Experimental results

La2Ir3Sb4 (orthorhombic Pr2Ir3Sb4 type, Pnma, Z = 4, 300 K, Pnma setting, X-ray diffraction) | experimental | unit cell volume 818 Å³, or 22.72 Å³ per atom
Cr2Ta (MgZn2 type (C14), P63/mmc, 12 atoms per cell, high-temperature form) | experimental | unit cell volume 169.4 Å³, or 14.11 Å³ per atom